Computed values

Ni₆AlSb (space group P4/mmm)
functional: r2SCAN
shear modulus: 92.7 GPa
Young's modulus: 240 GPa
Poisson ratio: 0.30
density: 8.85 g/cm³
hydrostatic bulk modulus: 195 GPa
universal anisotropy index: 0.46

La₈PtSe₄S₃ (space group R-3m)
functional: r2SCAN+rVV10
shear modulus: 38.7 GPa
Young's modulus: 99.3 GPa
Poisson ratio: 0.28
density: 6.58 g/cm³
hydrostatic bulk modulus: 76.5 GPa
universal anisotropy index: 1.3

La₂Au₄Al₃Si (space group P-4m2)
functional: r2SCAN
shear modulus: 43.5 GPa
Young's modulus: 115 GPa
Poisson ratio: 0.32
density: 9.53 g/cm³
hydrostatic bulk modulus: 104 GPa
universal anisotropy index: 0.36

W₃RhB₃ (space group Cmcm)
functional: r2SCAN
shear modulus: 185 GPa
Young's modulus: 470 GPa
Poisson ratio: 0.27
density: 14.9 g/cm³
hydrostatic bulk modulus: 344 GPa
universal anisotropy index: 0.27

CsOH·2H₂O (space group Pca2₁)
functional: r2SCAN
shear modulus: 7.8 GPa
Young's modulus: 21.0 GPa
Poisson ratio: 0.34
density: 3.07 g/cm³
hydrostatic bulk modulus: 21.6 GPa
universal anisotropy index: 0.38

Sc₄Ag₂ZnAl (space group R-3m)
functional: r2SCAN
shear modulus: 35.4 GPa
Young's modulus: 93.2 GPa
Poisson ratio: 0.32
density: 5.17 g/cm³
hydrostatic bulk modulus: 85.3 GPa
universal anisotropy index: 2.5

CaLaAuSn (space group F-43m)
functional: r2SCAN
shear modulus: 24.2 GPa
Young's modulus: 63.5 GPa
Poisson ratio: 0.31
density: 7.38 g/cm³
hydrostatic bulk modulus: 55.7 GPa
universal anisotropy index: 0.08

Mo₈P₅ (space group Pm)
functional: r2SCAN
shear modulus: 120 GPa
Young's modulus: 308 GPa
Poisson ratio: 0.29
density: 8.25 g/cm³
hydrostatic bulk modulus: 244 GPa
universal anisotropy index: 0.43

CsYZnTe₃ (space group Cmcm)
functional: r2SCAN+rVV10
shear modulus: 14.7 GPa
Young's modulus: 36.3 GPa
Poisson ratio: 0.24
density: 5.21 g/cm³
hydrostatic bulk modulus: 21.6 GPa
universal anisotropy index: 1.2
observed: density = 5.229 g/cm³ (orthorhombic, 153 K, X-ray density)

Ba2SrIn (space group P4mm)
functional: r2SCAN
shear modulus: 9.9 GPa
Young's modulus: 24.3 GPa
Poisson ratio: 0.22
density: 3.97 g/cm³
hydrostatic bulk modulus: 14.6 GPa
universal anisotropy index: 0.02

ScRhF₆ (space group R-3)
functional: r2SCAN
shear modulus: 29.7 GPa
Young's modulus: 65.0 GPa
Poisson ratio: 0.09
density: 4.11 g/cm³
hydrostatic bulk modulus: 21.9 GPa
universal anisotropy index: 4.4

Ba₃Si₄P₆ (space group P2₁/m)
functional: r2SCAN
shear modulus: 34.5 GPa
Young's modulus: 85.7 GPa
Poisson ratio: 0.24
density: 3.72 g/cm³
hydrostatic bulk modulus: 53.9 GPa
universal anisotropy index: 0.47

ZnS (space group P63mc)
functional: r2SCAN
shear modulus: 35.8 GPa
Young's modulus: 93.1 GPa
Poisson ratio: 0.30
density: 4.13 g/cm³
hydrostatic bulk modulus: 78.5 GPa
universal anisotropy index: 0.16
observed: ZnS (phase not stated): Young's modulus = 74 GPa; ZnS (sphalerite, F-43m): shear modulus = 31.5 GPa (298 K), Poisson's ratio = 0.31; ZnS (α, P63mc): density = 3.98 g/cm³ (300 K); ZnS (β, F-43m): bulk modulus = 76.6 GPa

Li₂PtAl₂ (space group R-3m)
functional: r2SCAN
shear modulus: 60 GPa
Young's modulus: 146 GPa

TiAl₈ (space group I4/mmm)
functional: r2SCAN
shear modulus: 22.7 GPa
Young's modulus: 63.2 GPa
Poisson ratio: 0.39
density: 3.05 g/cm³
hydrostatic bulk modulus: 97.0 GPa
universal anisotropy index: 0.87

NbV5Rh2 (space group P-4m2)
functional: r2SCAN
shear modulus: 108 GPa
Young's modulus: 280 GPa
Poisson ratio: 0.30
density: 8.19 g/cm³
hydrostatic bulk modulus: 227 GPa
universal anisotropy index: 0.34

BiI3 (space group P-31m)
functional: r2SCAN+rVV10
shear modulus: 6.4 GPa
Young's modulus: 16.2 GPa
Poisson ratio: 0.27
density: 5.69 g/cm³
hydrostatic bulk modulus: 11.3 GPa
universal anisotropy index: 1.2
observed: BiI3 (hexagonal, R-3): density = 5.778 g/cm³ (288 K); BiI3 (trigonal layered R-3): bulk modulus = 14 GPa (synchrotron XRD in diamond anvil cell)

KNa5(C2O4)3 (space group P-1)
functional: r2SCAN+rVV10
shear modulus: 17 GPa
Young's modulus: 46 GPa

La₂InTe (space group Cmcm)
functional: r2SCAN+rVV10
shear modulus: 28.4 GPa
Young's modulus: 72.9 GPa
Poisson ratio: 0.28
density: 6.48 g/cm³
hydrostatic bulk modulus: 55.7 GPa
universal anisotropy index: 1.7

KSn₂Se₄ (space group Cm)
functional: r2SCAN+rVV10
shear modulus: 9.5 GPa
Young's modulus: 24.5 GPa
Poisson ratio: 0.29
density: 4.35 g/cm³
hydrostatic bulk modulus: 19.2 GPa
universal anisotropy index: 1.4
observed: KSn2Se4 (monoclinic): density = 4.38 g/cm³ (single crystal, calculated from X-ray cell)

Sc₈P₃OS₄ (space group R-3m)
functional: r2SCAN
shear modulus: 72.9 GPa
Young's modulus: 178 GPa
Poisson ratio: 0.22
density: 3.57 g/cm³
hydrostatic bulk modulus: 107 GPa
universal anisotropy index: 0.31

AgInS2 (space group Pna21)
functional: r2SCAN
shear modulus: 15 GPa
Young's modulus: 41 GPa

Nb₃V(PO₄)₆ (space group P1)
functional: r2SCAN+U
shear modulus: 41.7 GPa
Young's modulus: 105 GPa
Poisson ratio: 0.26
density: 3.11 g/cm³
hydrostatic bulk modulus: 66.6 GPa
universal anisotropy index: 1.6

SbP₄O₁₂ (space group P-1)
functional: r2SCAN
shear modulus: 15.9 GPa
Young's modulus: 41.2 GPa
Poisson ratio: 0.30
density: 3.12 g/cm³
hydrostatic bulk modulus: 28.8 GPa
universal anisotropy index: 13